DFT results

trigonal K2Pd5Se6 [P-3m1, #164] by r2SCAN -> average volume per atom 22.4 A^3/atom
triclinic WPdP8 [P-1, #2] by r2SCAN -> average volume per atom 17.3 A^3/atom
L12 Pt3Sn [Pm-3m], at 9 GPa by optB88-vdW -> average volume per atom 16.4 A^3/atom; vs experiment: Pt3Sn (Pm-3m) at ambient pressure: volume = 16.00 Å³/atom (diffraction)
Ta2CSi [Pmm2] by PBE -> average volume per atom 14.6 A^3/atom
tetragonal Lu4BC5 [P4/mmm, #123] by r2SCAN -> average volume per atom 13.0 A^3/atom
cubic rubidium germanium triiodide (RbGeI3) [Pm-3m, #221] by r2SCAN -> average volume per atom 41.2 A^3/atom; vs experiment: volume = 43.07 Å³/atom (diffraction)
tetragonal Li5TiN3 [I-4m2, #119] by r2SCAN -> average volume per atom 9.9 A^3/atom
monoclinic WCo2Pd2 [C2/m, #12] by r2SCAN -> average volume per atom 13.5 A^3/atom
HfPdSi [F-43m] by AM05 -> average volume per atom 18.1 A^3/atom; vs experiment: HfPdSi (Pnma): volume = 16.05 Å³/atom (diffraction)
tetragonal disodium oxide (Na2O) [P4_2/mnm, #136] by r2SCAN -> average volume per atom 16.3 A^3/atom; vs experiment: Na2O (Fm-3m): volume = 14.25 Å³/atom (diffraction)
hexagonal potassium tetrahydroborate (KBH4) [P6_3mc, #186] by PBE -> average volume per atom 14.2 A^3/atom; vs experiment: KBH4 (P42/nmc): volume = 12.01 Å³/atom (diffraction)
hexagonal Rb2LiWCl6 [P-6m2, #187] by r2SCAN -> average volume per atom 26.0 A^3/atom
monoclinic SnRu2Se2I4 [C2/m, #12] by r2SCAN -> average volume per atom 29.9 A^3/atom
tetragonal In2AsN [P-4m2, #115] by PBE -> average volume per atom 22.0 A^3/atom
rhombohedral manganese(II) metasilicate (MnSiO3) [R3c, #161], under 2.5 GPa pressure by CHGNet 0.3.0 (machine-learned potential) -> average volume per atom 9.0 A^3/atom; vs experiment: MnSiO3 (P-1) at ambient pressure: volume = 11.60 Å³/atom (diffraction)
tetragonal Li5GaSe4 [P-42m, #111] by HSEsol -> average volume per atom 20.5 A^3/atom
tetragonal Mn2CrF6 [P4_2/mnm, #136] by r²SCAN+U -> average volume per atom 13.3 A^3/atom
Ca4TeS3 [Pm-3m] by SCAN -> average volume per atom 25.4 A^3/atom
hcp Y [P63/mmc], -1.5% biaxial strain in the (11-20) plane by MEAM (force field) -> average volume per atom 32.6 A^3/atom; vs experiment: unstrained Y (P63/mmc): volume = 33.79 Å³/atom (diffraction)
CeTi7Fe8 [Pm-3m] by r2SCAN -> average volume per atom 14.1 A^3/atom
Lu [P63/mmc] by r2SCAN -> average volume per atom 29.0 A^3/atom; vs experiment: volume = 29.50 Å³/atom (diffraction)
elpasolite Rb2KGaF6 by r²SCAN+rVV10 -> average volume per atom 16.6 A^3/atom
monoclinic tantalum hemihydride (Ta2H) [C2/m, #12] by r2SCAN -> average volume per atom 12.7 A^3/atom
K3WP3 [Pnma] by r²SCAN+rVV10 -> average volume per atom 29.1 A^3/atom